Computed values

At the r²SCAN+rVV10 level, Rb3K4NaBr8 (rubidium potassium sodium bromide) in #166 shows a mean electron effective mass of 0.39 electron masses.

At the r²SCAN level, Zr6N5 (zirconium nitride) in #12 shows an electron phonon coupling lambda of 0.58, a three lowest branches share of lambda of 14 %, a superconducting temperature of 4.3 K, a superconducting temperature anisotropic of 4.6 K, a superconducting temperature by McMillan's formula of 4.9 K and a superconducting temperature by Allen and Dynes formula of 5.0 K.

At the PET-OMat-S (machine-learned potential) level, MgAl4As4Se in R3m shows a lowest optical phonon at the zone centre (negative if imaginary) of 41.99 cm⁻¹.

According to r²SCAN, iridium replacing zinc (IrZn) in cubic ZnSe (sublattice concentration 1/16) has a lattice constant a of 5.670 Å, a mean distance from the doped site to its 4 nearest neighbours of 2.478 Å and a change in volume per atom of 0.240 %.

According to HSE06+BSE, scheelite CaWO4 (+1.12% shear, axes [110] and [001]) has a binding energy of the lowest direct exciton of 1.496 eV, an energy of the lowest bright exciton of 4.649 eV and a refractive index at 589 nm with excitons of 2.018. In the lab, unstrained CaWO4 (I41/a) shows a refractive index of 1.94 (at 420 nm).

According to r²SCAN, fluorite-type AuIn2 ((110) biaxial strain, ε = +3%) has a density of states within about 0.2 eV of the Fermi level of 0.344 states/eV per atom, a mean Fermi velocity of 11.59 10⁵ m/s, an energy relative to the unstrained cell of 11.48 meV/atom and a mean in-plane stress, positive in tension of 2.629 GPa.

At the HISS level, PtPdSi4 (platinum palladium silicide) in #123 (pressure: 10 GPa) shows a lowest optical phonon at the zone centre (negative if imaginary) of 87.91 cm⁻¹.

According to r²SCAN, La3Ir2B2N3 in I4/mmm has a bulk modulus of 175 GPa.

According to r²SCAN, Sr4Pt2Ga3 in C2/m has a shear modulus of 20.2 GPa, a Young's modulus of 52.0 GPa, a Poisson ratio of 0.29, a density of 6.47 g/cm³, a hydrostatic bulk modulus of 40.2 GPa and a universal anisotropy index of 0.67.

At the r²SCAN+rVV10 level, Y4Sb2AsSe in #10 shows a permittivity at 633 nm (ε1) of 8.8 and a permittivity at 633 nm (ε2) of 8.1.

According to HSE06 with spin–orbit coupling, electrons in CuAl3As2Se2 in P-4m2 has a highest power factor over relaxation time (300 K) of 9.0 ×10¹⁰ W/(m K² s), a highest power factor over relaxation time (600 K) of 26 ×10¹⁰ W/(m K² s) and a highest power factor over relaxation time (900 K) of 51 ×10¹⁰ W/(m K² s).

At the r²SCAN level, Nb3Fe8Ir intermetallic in #160 shows a mean Bader charge (Nb) of 1.02 e, a mean Bader charge (Fe) of -0.23 e and a mean Bader charge (Ir) of -1.21 e.

At the r²SCAN level, the (10-10) facet of BaTiV2O8 (barium titanium vanadium oxide) in #164 (14.3 Å thick film) shows a surface electron affinity of 5.46 eV.

According to r²SCAN+rVV10, Ag (111) (Fm-3m)/Li3P (10-10) (P63/mmc), lattice match 4 has a shortest distance across of 2.50 Å and an interface dipole of 2.33 eV.

According to Boltzmann equation in PET-MAD, on a structure that the potential relaxed and DFT didn't, OsAs2 (osmium arsenide) in #58 (temperature: 300) has a mean lattice thermal conductivity at 300 K by the Boltzmann equation in a learned potential of 30.99 W/(m K), a lattice thermal conductivity in its best direction at 300 K by the Boltzmann equation in a learned potential of 33.36 W/(m K), a lattice thermal conductivity in its worst direction at 300 K by the Boltzmann equation in a learned potential of 27.23 W/(m K), a ratio of the best direction's lattice thermal conductivity to the worst's at 300 K by the Boltzmann equation in a learned potential of 1.23, a mean lattice thermal conductivity with one isotope of each element at 300 K by the Boltzmann equation in a learned potential of 31.57 W/(m K) and a mean width of the phonons, as a share of their frequency, at 300 K by the Boltzmann equation in a learned potential of 0.32 %.

According to rVV10, NbPtS3Se in P3m1 (remark: without LO-TO splitting) has a highest zone-center phonon frequency of 342 cm⁻¹.

At the sX-LDA level, Sc3SbIn2F14 in #44 shows a calculated smallest direct gap of 4.597 eV.

At the r²SCAN level, KLiPbO3 (potassium lithium lead oxide) in #11 shows a quadrupole coupling size (Li) of 0.081 MHz, a highest NQR line (Li) of 0.041 MHz, a field gradient Vzz (Pb) of 23.1 ×10²¹ V/m² and a field gradient's asymmetry (Pb) of 0.71.

According to r²SCAN+U, CuCrO3 (copper chromium oxide) in #12 has a net magnetic moment of 0.20 μB per atom.

At the the study of a defect (r²SCAN, along one configuration coordinate) level, antimony replacing sulfur (SbS) in Mg3HgS4 (magnesium mercury sulfide) in #215 shows a width of the defect's emission band at half its height, at 300 K of 0.40 eV and a defect's Huang-Rhys factor of 14.3.

According to revPBE+D3, B2 ZrCo has a formation energy of -0.33 eV per atom. In experiments on ZrCo (Pm-3m), the formation enthalpy is -71.6 kJ/mol (298 K, direct synthesis calorimetry).

At the r²SCAN+U level, ZnMn2O4 (zinc manganese oxide) in #8 shows a bulk modulus of 171 GPa. Experiment gives ZnMn2O4 (I41/amd) a bulk modulus of 197 GPa (powder, high-pressure X-ray diffraction).

According to r²SCAN+rVV10, the (112) surface of AgZnInTe3 in Cm (ending in AgZnInTe3 over AgZnInTe3, from the bulk band edges) has a surface ionization energy of 4.81 eV.

At the PBEsol+SOC level, NbPt2Ni intermetallic in #139 (using the HfPt2Ni cell parameters) shows a net magnetic moment of 0.00 μB per atom.

At the HSE level, Co3Rh2Se8 (cobalt rhodium selenide) in #12 shows a calculated band gap of 0.00 eV.

According to HSE, phosphorus replacing germanium complexed with phosphorus replacing silicon (PGe–PSi) in zinc-blende SiGe (ordered alloy phase) (remark: P_Ge–P_Si can rearrange into a lower defect; P_Si(+1) can rearrange into a lower defect) has a binding energy (positive if they attract) (P_Ge(+1) + P_Si(+1) + e⁻ → P_Ge–P_Si(+1)) of -0.01 eV and a binding energy (positive if they attract) (P_Ge(+1) + P_Si(+1) + 2 e⁻ → P_Ge–P_Si(0)) of 0.56 eV.

At the r²SCAN+rVV10 with HSE06 band edges level, carbon replacing phosphorus (CP) in K2Mg2AsP in #99 (in the growth regime where the defect forms most readily) shows a formation energy with Fermi level in mid gap of 2.35 eV.

At the r²SCAN+U level, AgMgCrF6 (silver magnesium chromium fluoride) in #163 shows a field gradient Vzz (Cr) of 0.82 ×10²¹ V/m², a field gradient's asymmetry (Cr) of 0.00, a quadrupole coupling size (Cr) of 2.99 MHz, a highest NQR line (Cr) of 1.50 MHz, a field gradient Vzz (F) of 7.14 ×10²¹ V/m² and a field gradient's asymmetry (F) of 0.77.

At the r²SCAN level, AlPO4 in #2 shows a nearest neighbours (P–O) of 1.52 Å and a nearest neighbours (Al–O) of 1.73 Å.

At the r²SCAN level, CuScOTe in #129 shows a mean phonon frequency (Cu) of 111 cm-1, a mean phonon frequency (Sc) of 221 cm-1, a mean phonon frequency (O) of 412 cm-1 and a mean phonon frequency (Te) of 104 cm-1.

According to r²SCAN, Al substituting for B in Ca3Pd9B2Ge in P-3m1 (1 in 4) has a density of states within about 0.4 eV of the Fermi level of 0.317 states/eV per atom.

At the HSE level, Ag3Se2 (silver selenide) in #113 shows a sizes of the largest moments within atomic spheres (Se) of 0.25 μB.